Compound & Space group & System & Theory & Result & expt. \\
\hline
WCoCuAl & P4mm & - & PET-OMat-S (machine-learned potential) & modulus of rigidity (Hill average) 76.35 GPa; VRH Young's modulus 201.4 GPa; ν$_{H}$ 0.319; longitudinal wave velocity of the polycrystalline aggregate 5.189 km s⁻¹; S-wave velocity of the polycrystalline material 2.676 km s⁻¹; Θ$_{D}$ (elastic) 379.6 K & - \\
KNaMnH$_{6}$ & P4/nmm & - & PBEsol & modulus of rigidity (Hill average) 10.57 GPa; VRH Young's modulus 26.82 GPa; highest zone-center phonon frequency of the computed cell 1755 cm⁻¹; largest local magnetic moment (spin contribution) 2.945 μB; relative energy vs. F$\bar{4}$3m ordering -10.15 meV atom⁻¹; ν$_{H}$ 0.269 & - \\
Cs$_{3}$Ag$_{2}$I & P4/mmm & - & rev-vdW-DF2 & modulus of rigidity (Hill average) 7.19 GPa; VRH Young's modulus 17.49 GPa; elastic stiffness c11 19.84 GPa; elastic stiffness c12 5.80 GPa; elastic stiffness c13 5.65 GPa & - \\
ZrGe2C3 & Imm2 & - & PET-OMat-S (machine-learned potential) & modulus of rigidity (Hill average) 59.46 GPa; VRH Young's modulus 157.1 GPa; ν$_{H}$ 0.321; longitudinal wave velocity of the polycrystalline aggregate 6.400 km s⁻¹; S-wave velocity of the polycrystalline material 3.285 km s⁻¹; Θ$_{D}$ (elastic) 457.9 K & - \\
Nb5VRhNi & Pmm2 & - & PET-OMat-S (machine-learned potential) & modulus of rigidity (Hill average) 83.61 GPa; VRH Young's modulus 218.3 GPa; ν$_{H}$ 0.306; longitudinal wave velocity of the polycrystalline aggregate 5.895 km s⁻¹; S-wave velocity of the polycrystalline material 3.119 km s⁻¹; Θ$_{D}$ (elastic) 408.9 K & - \\
Cd4S2SeTe & P-4m2 & - & PET-OMAD-S (machine-learned potential) & modulus of rigidity (Hill average) 14.63 GPa; VRH Young's modulus 40.15 GPa; elastic stiffness c11 79.29 GPa; elastic stiffness c12 32.91 GPa; elastic stiffness c13 45.92 GPa; elastic stiffness c33 61.94 GPa & - \\
Zr$_{3}$N$_{4}$ & C2/m & - & PET-OMAD-S (machine-learned potential) & modulus of rigidity (Hill average) 113.8 GPa; VRH Young's modulus 283.9 GPa; ν$_{H}$ 0.248; longitudinal wave velocity of the polycrystalline aggregate 7.595 km s⁻¹; S-wave velocity of the polycrystalline material 4.397 km s⁻¹; Θ$_{D}$ (elastic) 613.4 K & Zr3N4 (Pnma): Young's modulus 171.5 GPa (film, mean of five paired hardness and modulus readings) \\
CsCuAs & C2/m & - & SevenNet-0 (machine-learned potential) & modulus of rigidity (Hill average) 6.11 GPa; VRH Young's modulus 16.23 GPa; ν$_{H}$ 0.329; longitudinal wave velocity of the polycrystalline aggregate 2.267 km s⁻¹; S-wave velocity of the polycrystalline material 1.145 km s⁻¹; Θ$_{D}$ (elastic) 120.1 K & - \\
Mg$_{4}$CuZn & I422 & - & PET-OMat-S (machine-learned potential) & modulus of rigidity (Hill average) 19.19 GPa; VRH Young's modulus 50.96 GPa; elastic stiffness c11 63.89 GPa; elastic stiffness c12 54.24 GPa; elastic stiffness c13 30.77 GPa; elastic stiffness c33 84.33 GPa & - \\
Sc$_{2}$InN$_{3}$ & P2$_{1}$/m & - & PBEsol & modulus of rigidity (Hill average) 125.5 GPa; VRH Young's modulus 311.7 GPa; ν$_{H}$ 0.241; longitudinal wave velocity of the polycrystalline aggregate 7.928 km s⁻¹; S-wave velocity of the polycrystalline material 4.629 km s⁻¹ & - \\
TaNb5W4Mo2 & I4mm & - & MACE-MPA-0 (machine-learned potential) & modulus of rigidity (Hill average) 81.49 GPa; VRH Young's modulus 222.2 GPa; highest zone-center phonon frequency of the computed cell 241.5 cm⁻¹; formation energy referenced to the P4/mmm phases of Ta$_{3}$W$_{2}$Mo and Nb$_{3}$W$_{2}$Mo 0.849 meV atom⁻¹; ν$_{H}$ 0.363; longitudinal wave velocity of the polycrystalline aggregate 5.443 km s⁻¹ & - \\
CdCr$_{2}$TiO$_{6}$ & R3 & - & SevenNet-0 (machine-learned potential) & modulus of rigidity (Hill average) 57.78 GPa; VRH Young's modulus 154.9 GPa; elastic stiffness c11 259.7 GPa; elastic stiffness c12 145.2 GPa; elastic stiffness c13 112.4 GPa; elastic stiffness c33 213.6 GPa & - \\
Hf$_{3}$V$_{4}$N$_{7}$ & C2/m & in the Hf$_{3}$Nb$_{4}$N$_{7}$ lattice & MACE-MPA-0 (machine-learned potential) & modulus of rigidity (Hill average) 61.65 GPa; VRH Young's modulus 160.8 GPa; ν$_{H}$ 0.304; longitudinal wave velocity of the polycrystalline aggregate 5.020 km s⁻¹; S-wave velocity of the polycrystalline material 2.663 km s⁻¹; Θ$_{D}$ (elastic) 393.4 K & - \\
Li$_{2}$SiF$_{6}$ & P$\bar{3}$1m & - & PBEsol & modulus of rigidity (Hill average) 41.62 GPa; VRH Young's modulus 102.8 GPa; elastic stiffness c11 114.0 GPa; elastic stiffness c12 32.78 GPa; elastic stiffness c13 33.54 GPa & - \\
Cs₂ScRuO₆ & Fm3̄m & - & MACE-MPA-0 (machine-learned potential) & modulus of rigidity (Hill average) 55.39 GPa; VRH Young's modulus 143.2 GPa; elastic stiffness c11 174.1 GPa; elastic stiffness c12 86.06 GPa; elastic stiffness c44 64.56 GPa; ν$_{H}$ 0.293 & - \\
ZrNbSi & Pnma & - & PET-OMAD-S (machine-learned potential) & modulus of rigidity (Hill average) 75.49 GPa; VRH Young's modulus 192.3 GPa; ν$_{H}$ 0.274; longitudinal wave velocity of the polycrystalline aggregate 6.028 km s⁻¹; S-wave velocity of the polycrystalline material 3.365 km s⁻¹; Θ$_{D}$ (elastic) 428.7 K & - \\
Ta$_{2}$WTi & F$\bar{4}$3m & - & EAM (force field) & modulus of rigidity (Hill average) 77.46 GPa; VRH Young's modulus 204.4 GPa; elastic stiffness c11 255.2 GPa; elastic stiffness c12 154.9 GPa; elastic stiffness c44 103.7 GPa; ν$_{H}$ 0.319 & - \\
Ti$_{6}$AgIn & Pm$\bar{3}$ & - & SevenNet-l3i5 (machine-learned potential) & modulus of rigidity (Hill average) 18.90 GPa; VRH Young's modulus 53.59 GPa; elastic stiffness c11 162.7 GPa; elastic stiffness c12 81.13 GPa; elastic stiffness c44 10.64 GPa; highest zone-center phonon frequency of the computed cell 222.7 cm⁻¹ & - \\
MoRu2Co & Cmcm & - & MACE-MPA-0 (machine-learned potential) & modulus of rigidity (Hill average) 134.3 GPa; VRH Young's modulus 346.3 GPa; ν$_{H}$ 0.289; longitudinal wave velocity of the polycrystalline aggregate 6.413 km s⁻¹; S-wave velocity of the polycrystalline material 3.493 km s⁻¹; Θ$_{D}$ (elastic) 487.6 K & - \\
CsKS & Pnma & in the RbKS lattice & r2SCAN & modulus of rigidity (Hill average) 10.81 GPa; VRH Young's modulus 28.63 GPa; ν$_{H}$ 0.325; longitudinal wave velocity of the polycrystalline aggregate 3.463 km s⁻¹; S-wave velocity of the polycrystalline material 1.764 km s⁻¹ & - \\
Cs$_{2}$Hg$_{3}$Pb$_{2}$S$_{8}$ & P$\bar{1}$ & - & MACE-MPA-0 (machine-learned potential) & modulus of rigidity (Hill average) 6.16 GPa; VRH Young's modulus 16.14 GPa; ν$_{H}$ 0.310; longitudinal wave velocity of the polycrystalline aggregate 2.062 km s⁻¹; S-wave velocity of the polycrystalline material 1.082 km s⁻¹; Θ$_{D}$ (elastic) 113.0 K & - \\
Ni6CuAu & P2/m & 1 + 1 superlattice & MACE-MPA-0 (machine-learned potential) & modulus of rigidity (Hill average) 74.71 GPa; VRH Young's modulus 196.2 GPa; ν$_{H}$ 0.313; longitudinal wave velocity of the polycrystalline aggregate 5.093 km s⁻¹; S-wave velocity of the polycrystalline material 2.655 km s⁻¹; Θ$_{D}$ (elastic) 386.3 K & - \\
FePd$_{2}$Cu & P4/mmm & - & MACE-MPA-0 (machine-learned potential) & modulus of rigidity (Hill average) 59.04 GPa; VRH Young's modulus 157.6 GPa; elastic stiffness c11 232.1 GPa; elastic stiffness c12 86.85 GPa; elastic stiffness c13 147.7 GPa; elastic stiffness c33 214.2 GPa & - \\
Zr$_{4}$N & Pm$\bar{3}$m & - & PET-OMat-S (machine-learned potential) & modulus of rigidity (Hill average) 57.16 GPa; VRH Young's modulus 149.4 GPa; elastic stiffness c11 189.8 GPa; elastic stiffness c12 98.21 GPa; elastic stiffness c44 66.26 GPa; ν$_{H}$ 0.307 & - \\
Zr$_{2}$Ru$_{3}$PtSi$_{2}$Ge & Amm2 & - & PET-OMat-S (machine-learned potential) & modulus of rigidity (Hill average) 75.91 GPa; VRH Young's modulus 201.5 GPa; ν$_{H}$ 0.327; longitudinal wave velocity of the polycrystalline aggregate 5.563 km s⁻¹; S-wave velocity of the polycrystalline material 2.819 km s⁻¹; Θ$_{D}$ (elastic) 376.2 K & - \\
NaLi$_{3}$NpO$_{5}$ & Cm & - & PBEsol & modulus of rigidity (Hill average) 38.31 GPa; VRH Young's modulus 95.91 GPa; highest zone-center phonon frequency of the computed cell 686.3 cm⁻¹; largest local magnetic moment (spin contribution) 0.905 μB; formation energy referenced to the I4/m phases of Na$_{4}$NpO$_{5}$ and Li$_{4}$NpO$_{5}$ 27.95 meV atom⁻¹; ν$_{H}$ 0.252 & - \\
In$_{2}$MnZnF$_{6}$ & Fm$\bar{3}$m & - & MACE-MPA-0 (machine-learned potential) & modulus of rigidity (Hill average) 27.57 GPa; VRH Young's modulus 72.77 GPa; elastic stiffness c11 105.3 GPa; elastic stiffness c12 48.36 GPa; elastic stiffness c44 26.98 GPa; ν$_{H}$ 0.320 & - \\
KGaC$_{2}$O$_{6}$ & R$\bar{3}$ & - & PBEsol & modulus of rigidity (Hill average) 32.36 GPa; VRH Young's modulus 82.71 GPa; elastic stiffness c11 163.8 GPa; elastic stiffness c12 43.00 GPa; elastic stiffness c13 37.15 GPa & - \\
IrRu$_{4}$Ag & P3m1 & in the IrCo$_{4}$Ag lattice & MACE-MPA-0 (machine-learned potential) & modulus of rigidity (Hill average) 204.6 GPa; VRH Young's modulus 544.3 GPa; elastic stiffness c11 850.4 GPa; elastic stiffness c12 379.5 GPa; elastic stiffness c13 369.7 GPa; elastic stiffness c33 863.6 GPa & - \\
Ag$_{2}$CdGeSe$_{2}$Te$_{2}$ & P1 & - & PET-MAD-S 1.6 (machine-learned potential) & modulus of rigidity (Hill average) 8.24 GPa; VRH Young's modulus 23.09 GPa; ν$_{H}$ 0.402; longitudinal wave velocity of the polycrystalline aggregate 2.971 km s⁻¹; S-wave velocity of the polycrystalline material 1.202 km s⁻¹; Θ$_{D}$ (elastic) 130.9 K & - \\
Y$_{2}$W$_{2}$Se$_{9}$ & P$\bar{1}$ & - & PBEsol & modulus of rigidity (Hill average) 18.66 GPa; VRH Young's modulus 48.03 GPa; ν$_{H}$ 0.287; longitudinal wave velocity of the polycrystalline aggregate 3.089 km s⁻¹; S-wave velocity of the polycrystalline material 1.689 km s⁻¹ & - \\
Hf3TiCN3 & Pmmm & - & MACE-MPA-0 (machine-learned potential) & modulus of rigidity (Hill average) 174.2 GPa; VRH Young's modulus 433.9 GPa; ν$_{H}$ 0.245; longitudinal wave velocity of the polycrystalline aggregate 6.652 km s⁻¹; S-wave velocity of the polycrystalline material 3.863 km s⁻¹; Θ$_{D}$ (elastic) 568.1 K & - \\